Calculations on LaCuSi (No. 187) with r²SCAN yield a cell volume per atom of 21.4 Å3/atom. When LaCuSi (P63/mmc) is measured, the volume is 21.41 Å³/atom (diffraction).

With r²SCAN, we obtain for Cr3Rh2Ir3 (Immm) a local magnetic moment on Rh of -0.31 Bohr magnetons.